compound  space group  system  functional  atomic volume [Å³ per atom]  experiment
monoclinic Li4PdHfO6  C2  -  r²SCAN  9.5  -
tetragonal Sr2NiPtN  P4/mmm  -  r²SCAN  20.0  -
orthorhombic HfTi2O6  Pbcn  -  HSE06  10.4  -
hexagonal InCu  P63/mmc  -  r²SCAN  18.6  -
tetragonal CaZn2AlSi  I-4m2  -  GAM  17.8  -
K2SiP2  Ibam  -  PBEsol  26.6  -
hexagonal Lu2AsTe  P63/mmc  -  HSE06  25.2  -
orthorhombic Ba2Cu5Ga4  Fmmm  -  r²SCAN  20.0  -
trigonal HgGe5Si2SbAs  P3m1  -  r²SCAN  25.3  -
orthorhombic In3Ga  Cmcm  -  r²SCAN  24.3  -
trigonal AlPGeS  P3m1  -  BEEF-vdW  23.7  -
ZrTa2C  Cmmm  -  PBEsol  15.9  -
V2Ni12P7  P-6  -  r²SCAN  11.3  -
Sr2Pt5Cu5  Pmmm  -  r²SCAN  17.0  -
Na2PdF3Br  Amm2  -  r²SCAN  16.8  -
YSnF7  P21  -  r²SCAN0  14.8  volume 14.43 Å³/atom (293 K, diffraction)
half-Heusler TiIrSb  F-43m  -1.2% strain applied along the [110] axis  PBEsol  18.9  -
tetragonal PbPt2S3  P41212  -  r²SCAN  23.4  -
hexagonal Ca5Ni9P7  P-6  -  r²SCAN  15.4  -
VFePt3  C2/c  -  r²SCAN  14.4  -
monoclinic TlBaPuCl6  Cc  -  r²SCAN+U  29.8  -
LiPu2Nb3N6  C2/m  -  r²SCAN  12.0  -
monoclinic rubidium carbonate  P21/c  -  r²SCAN  18.0  volume 17.98 Å³/atom (diffraction)
tetragonal Ag2CuNTe4  I-42m  -  r²SCAN  25.9  -